Computed values

Experiment gives unstrained SiC (F-43m) a volume of 10.35 Å³/atom (diffraction). According to PBE+D3(BJ), 3C-SiC (space group F4̄3m) (-0.8% [110] uniaxial strain) has a V/N of 10.2 A^3/atom. According to r²SCAN+U, CsTi₂F₆ (space group C2/c) has a D_calc of 3.75 g/cc. At the HSE06@PBE level, ZnSiS₃ (space group Cc) shows a computed energy band gap of 3.55 eV. According to GGA-PBEsol, MgCdAg₂ (space group P4/mmm) has a D_calc of 8.181 g/cc, an average nearest-neighbor distance ⟨dNN⟩ of 2.864 Å, an average distance from Mg to its 8 nearest neighbors of 2.864 Å and an average distance from Cd to its 8 nearest neighbors of 2.864 Å. At the r²SCAN+rVV10 level, Ba₂ScVO₆ (space group Fm3̄m) shows a D_calc of 6.00 g/cc, an E_compound − E_competing phases of 59 meV per atom and a cohesive energy of 6.37 eV/atom. According to GGA-PBEsol, B2 IrAl has a V/N of 13.4 A^3/atom. At the r²SCAN level, La₃CuTiS₇(202̄1) surface (space group P6₃) shows a surface energy σ of 0.71 J/m^2. At the HSE level, K₃AgBr₄ (space group Pm3̄m) shows a computed minimum direct band gap of 3.50 eV. According to DFT-LDA, NbSiC₂(112̄0) surface (space group R3m) (6.4-Å-thick slab) has a surface IP of 4.42 eV. At the r²SCAN level, Li3CuZn5 (space group P-3m1) shows a ΔHf of -0.17 eV/atom. Experiment gives ScAuGe (P63mc) at ambient pressure a volume of 18.34 Å³/atom (diffraction). At the GGA-PBE level, ScAuGe (space group P6₃mc) (at p = 5 GPa) shows a V/N of 18.1 A^3/atom. At the r²SCAN+rVV10 level, CuMn₄AsTe₃ (space group P222₁) shows a D_calc of 5.60 g/cc, an E_compound − E_competing phases of 73 meV per atom and a cohesive energy of 3.58 eV/atom.